Computed values

Formula  Symmetry  Theory  Result  lab value
LaNiSb  #109  r²SCAN  field gradient Vzz (La) -3.07 ×10²¹ V/m²; field gradient's asymmetry (La) 0.45; quadrupole coupling size (La) 15.3 MHz; highest NQR line (La) 3.21 MHz; field gradient Vzz (Ni) 6.72 ×10²¹ V/m²; field gradient's asymmetry (Ni) 0.13  -
rock-salt YS  Fm-3m  HSE06  bulk modulus 101 GPa  bulk modulus = 96.95 GPa (single crystal, from ultrasonic single-crystal elastic constants)